Computed values

1. YZr2Ni9 in R-3m: HSE06 ΔH_f -0.31 eV atom⁻¹
2. CoIr5 in P-62m: r²SCAN average Bader volume per Co atom 9.4 Å3, average Bader volume per Ir atom 14.7 Å3
3. RbBiSiS4 in P21/c, electrons: r2SCAN + spin-orbit coupling thermopower S with 1e+18 carriers/cm³ at 600 K -626 μV K⁻¹, thermopower S with 1e+19 carriers/cm³ at 600 K -428 μV K⁻¹, thermopower S with 1e+20 carriers/cm³ at 600 K -232 μV K⁻¹, thermopower S with 1e+21 carriers/cm³ at 600 K -59 μV K⁻¹
4. Ti5ZnBi2 in I4/mcm: r²SCAN rigidity modulus 60.6 GPa, Young's modulus E 152 GPa, Poisson ratio (ν) 0.25, theoretical density 8.07 g/cc, bulk modulus B 101 GPa, elastic anisotropy index Aᵁ 0.06
5. SrZnSbF in P4/nmm: r2SCAN shifted to the HSE06 gap real part of the refractive index at 589 nm with the electric field perpendicular to c 3.54, refractive index n in the crystallographic c direction at λ = 589 nm 2.96
6. collinsite (Ca2Mg(PO4)2·2H2O), substitutional fluorine on the oxygen site (F_O), 2i, frac. coords. 0.07 0.95 0.28, growth conditions minimizing the defect's E_form: r2SCAN with HSE06 band edges ΔH_f (E_F = E_VBM + E_g/2) 1.78 eV
7. Ti4C2SbAs in P-6m2: r²SCAN hyperbolic bandwidth 0.00 eV, mean interband ε″ (800–2500 nm) 41
8. Sc3VRu4 in P4/mmm: PBEsol wavenumber of the lowest-lying optical phonon at the Brillouin zone centre (negative if imaginary) 69.95 1/cm, phonon contribution to the basal-plane electrical resistivity at 300 K 6.611 μΩ-cm, 300 K lattice-scattering resistivity along c 12.55 μΩ-cm, electron-phonon coupling parameter 0.208, electronic mean free path at T = 300 K 16.16 nm
9. KHfSe2F in P21/m: r2SCAN+rVV10 volume 24.5 Å^3/atom
10. K2ZrGeS5 in Cmc2_1: r2SCAN+rVV10 effective electron mass in the a direction 0.19 mₑ, electron effective mass along [001] 0.83 mₑ, m_e* along b 3.3 mₑ
11. HfNbSi in I4/mmm: r²SCAN unscreened plasma energy of the conduction electrons 4.57 eV, unscreened plasma energy (minimum over polarisation directions) 3.88 eV, lowest plasmon frequency 18.45 eV, solar absorptance of an opaque sample 42 %, visible light transmittance of a 10 nm film 19 %, hyperbolic bandwidth 0.00 eV
12. C8H14Cl4O5Sn2 in P-1, 119Sn Mössbauer spectrum: r2SCAN+rVV10 average isomer shift relative to CaSnO3 or SnO2 1.31 mm/s
13. Li5V(PO4)2F2 in P2_1/c: r2SCAN+U shifted to the HSE06 gap long-wavelength refractive index 1.62, optical dielectric constant 2.61, optical constant n at 589 nm 1.63, long-wavelength birefringence 0.022, double refraction for 589 nm light 0.025, reciprocal dispersive power 59
14. Cd2SeTe in Pmn2_1: LDA calculated direct band gap 0.306 eV
15. Tl2ThBr4Cl2 in C2/m: r2SCAN+rVV10 shifted to the HSE06 gap long-wavelength refractive index 2.00, optical dielectric constant 4.00, optical constant n at 589 nm 2.06, long-wavelength birefringence 0.045, double refraction for 589 nm light 0.051, reciprocal dispersive power 22
16. Cr5Mn in C2/m: r²SCAN bare plasma frequency ω_pl 2.49 eV, root-mean-square Fermi velocity 2.38 ×10⁵ m/s, resistivity–mean free path product (ρλ) 20.2 ×10⁻¹⁶ Ω m², minimum unscreened plasma frequency 2.20 eV, largest intraband plasma frequency 2.66 eV, figure of merit ρλ along the optimal transport axis 16.2 ×10⁻¹⁶ Ω m²
17. Y6Zn5In in Immm: r²SCAN average Bader volume per Y atom 17.7 Å3, average Bader volume per Zn atom 27.9 Å3, average Bader volume per In atom 34.4 Å3
18. cubic Ba2CaWO6: HSE06 calculated electronic band gap 4.27 eV; vs experimental value: Ba2CaWO6 (I4/m): optical gap 3.6 eV (at room temperature, from the onset of optical absorption)
19. Sc2Hf2Ir3 in R-3m, Pd substituting for Ir (11-fold site), 1 in 21: PET-OMAD-S (machine-learned potential) ΔE_sub 0.64 eV
20. MgV5Ru6, (001) film, about 13 Å thick ({110} on the underlying cubic axes): AM05 D(E) averaged from about 0.2 eV below to about 0.2 eV above E_F 0.875 states/eV per atom
21. In3Ga4 in I4/mmm: r²SCAN gallium 4p occupation number per atom 1.8, mean energy of the filled gallium 4p states measured from the Fermi level -4.08 eV
22. Ca2FeTeO6 in P-1: HSE06 calculated E_g^dir 2.29 eV, calculated E_g^SOC 2.30 eV
23. SrBe3O4 in P-62c: r²SCAN effective longitudinal optical phonon frequency 71 meV
24. V5Mo in P-3m1: r²SCAN volume 13.8 Å^3/atom